DFT results

[MACE-MPA-0 (machine-learned potential)] ZrSc2S4 (space group #65): bulk modulus = 75 GPa
[RPBE] In5CoCe (space group #123): bulk modulus = 58 GPa [experimental value: bulk modulus 78.2 GPa (tetragonal HoCoGa5 type, powder, 295 K, high-pressure x-ray diffraction)]
[HSE] GaIr2YCa (space group #44): bulk modulus = 116 GPa
[r2SCAN+rVV10] C18H12F4 (space group P-1): bulk modulus = 13 GPa